Computed values

Within r²SCAN+rVV10, CdSnP$_{2}$ (100) (I$\bar{4}$2d) grown on CuI (100) (F$\bar{4}$3m), fit 2 is found to have a closest atomic contact across the interface of 2.20 angstrom. RbTaCl6 in C2/c (at 300 K) was studied in r²SCAN+rVV10, where its lattice thermal conductivity κ$_{L}$ of an individual 100 nm crystallite along the a axis equals 0.45 W m⁻¹ K⁻¹, its single-grain lattice thermal conductivity κ$_{l}$ (b axis, 100 nm grain) equals 0.39 W m⁻¹ K⁻¹ and its lattice thermal conductivity along the c axis within a single 100 nm grain equals 0.41 W m⁻¹ K⁻¹. C$_{6}$H$_{8}$FeKN$_{3}$O$_{10}$ in P2/c was studied in r²SCAN+U+rVV10 shifted to the HSE06 gap, where its calculated energy difference ΔE (absorption onset minus band gap) equals 0.01 eV, its threshold energy for direct absorption of 10 per micrometer equals 1.63 eV and its limiting efficiency of a 0.5-micrometre-thick solar cell based on the direct absorption spectrum equals 19.1 %. RhCaBa$_{3}$O$_{6}$ in R$\bar{3}$c was studied in r²SCAN shifted to the HSE06 gap, where its refractive index at 589 nm (E ⊥ c) equals 1.78 and its c-axis refractive index at 589 nm equals 1.36. Within r2SCAN, Au$_{3}$Ni in P4/mmm is found to have a B$_{0}$ of 162 GPa. Within dielectric-dependent PBE0, amorphous Ga0.7Ta0.3O1.8 on GaN (remark: a learned potential made the glass) is found to have a calculated insulator bandgap E$_{g}$ of 5.65 eV. Within r²SCAN+rVV10 shifted to the HSE06 gap, MgSrCs$_{2}$As$_{2}$ in P$\bar{4}$m2 is found to have a calculated energy difference ΔE (absorption onset minus band gap) of 0.45 eV, a threshold energy for direct absorption of 10 per micrometer of 2.68 eV, an α$_{dir}$(589 nm) of 0.78 per μm and a limiting efficiency of a 0.5-micrometre-thick solar cell based on the direct absorption spectrum of 16.8 %. MnNa$_{3}$Cl$_{6}$ in P2$_{1}$/c was studied in r²SCAN+U, where its conduction-band effective mass at 14° from the c axis equals 10 mₑ, its electron effective mass at 14° from the normal to the bc plane equals 38 mₑ and its conduction-band effective mass along b equals 39 mₑ. Within HSE06, Al$_{2}$MoTi$_{3}$ in P$\bar{3}$m1 (uniaxial [0001] strain of +1.5%) (remark: doubtful: the average over energy may be far from the value at the Fermi level itself, and can even change the other way) is found to have an average DOS within approximately ±0.2 eV of the Fermi level of 0.211 states/eV per atom. Within r2SCAN, TlPbI3 in I4/mcm is found to have a m$_{h}$* (harmonic average over directions) of 0.241 mₑ. Ti$_{6}$O in P$\bar{3}$1m (under uniaxial strain of +2% in the [0001] direction, other dimensions fixed) was studied in PBEsol, where its average DOS within approximately ±0.2 eV of the Fermi level equals 0.791 states/eV per atom, its E$_{strain}$ equals 5.072 meV atom⁻¹ and its uniaxial normal stress (compression negative) equals 5.193 GPa. C$_{10}$H$_{12}$FeN$_{6}$O$_{2}$PdS$_{4}$ in P$\bar{1}$ was studied in r²SCAN+rVV10, where its V$_{zz}$(Fe) equals 15.5 ×10²¹ V/m², its Fe quadrupolar asymmetry parameter η$_{Q}$ equals 0.32, its V$_{zz}$(O) equals -15.4 ×10²¹ V/m², its O quadrupolar asymmetry parameter η$_{Q}$ equals 0.84, its O NQCC (absolute value) equals 9.56 MHz and its max. NQR freq. (O) equals 2.60 MHz. SrS$_{3}$ in Aea2 was studied in r²SCAN+rVV10, where its electron DOS mass m$_{de}$ equals 1.5 mₑ, its effective conduction band density of states (300 K) equals 4.5e+19 per cm³, its spacing of the two lowest CBs equals 0.00 eV, its m$_{h}$* equals 0.75 mₑ, its density-of-states mass m$_{d}$* for holes equals 0.74 mₑ and its VB effective density of states at 300 K equals 1.6e+19 per cm³. the GaP/GaAs$_{0.1875}$P$_{0.8125}$ heterojunction (substrate: GaP(001)) was studied in HSE06+SOC, where its CBO (second layer relative to the first layer) equals -0.0111 eV, its VBO (first layer relative to the second layer) equals -0.165 eV, its calculated band gap E$_{g}$ of the first layer equals 2.22 eV and its calculated band gap E$_{g}$ of the second layer equals 2.04 eV. Within r2SCAN, Ba3Mg2In4 in C2/m is found to have a C46 of -2.6 GPa. Fm-3m HoAs(100) on Cmce P(010) was studied in r²SCAN+rVV10 with HSE06 band edges (remark: this method failed a lab check: a barrier's change between two metals on one substrate; 4f levels left out), where its n-type Schottky barrier height equals 0.10 eV and its p-type Schottky barrier height equals 0.29 eV. Within r2SCAN, monoclinic wolframite-type WCuO$_{4}$ is found to have a modulus of elasticity in shear of 59.6 GPa, an E-modulus of 157 GPa, a Poisson's ratio σ of 0.32, a crystal density of 7.94 g/cc, a bulk modulus B of 132 GPa and an A$_{U}$ of 1.0. In experiments on WCuO4 (P-1), the density is 7.5 g/cm³ (298 K). In experiments on WCuO4 (triclinic cuproscheelite, P-1), the bulk modulus is 139 GPa (high-pressure powder x-ray diffraction). C13H12BrCl2NO5 in P-1 was studied in r²SCAN+rVV10, where its calculated energy band gap equals 2.98 eV. LuY$_{2}$La$_{3}$O$_{9}$ in P3m1 (-0.75% equibiaxial strain in (10$\bar{1}$0)) was studied in SG4 (remark: doubtful), where its m$_{h}$* (harmonic average over directions) equals 4.169 mₑ. Within r²SCAN+U, CaNiH3BP2O10 in C2/c is found to have a C44 of 53.0 GPa, a C55 of 43.3 GPa, a C66 of 61.2 GPa, a C15 of 14.9 GPa, a C25 of -19.1 GPa and a C35 of -10.0 GPa. Within Hartree-Fock, Ga$_{3}$In$_{3}$Lu$_{2}$N$_{8}$ in P3m1 is found to have a minimum optical phonon frequency ω$_{min}$ at the Γ point (imaginary modes negative) of 38.06 cm^-1. Within r2SCAN, Zn$_{2}$CoTi in P2$_{1}$/m is found to have a formation enthalpy of -0.20 eV atom⁻¹. Cd$_{2}$Mg$_{2}$TeSe$_{3}$ in C2 was studied in r²SCAN+rVV10, where its net magnetization equals 0.00 Bohr magnetons per atom. Within HSE06, CGe$_{2}$ in I4$_{1}$/amd (remark: doubtful: it includes the strain energy of another functional's geometry) is found to have a formation enthalpy of 0.63 eV atom⁻¹.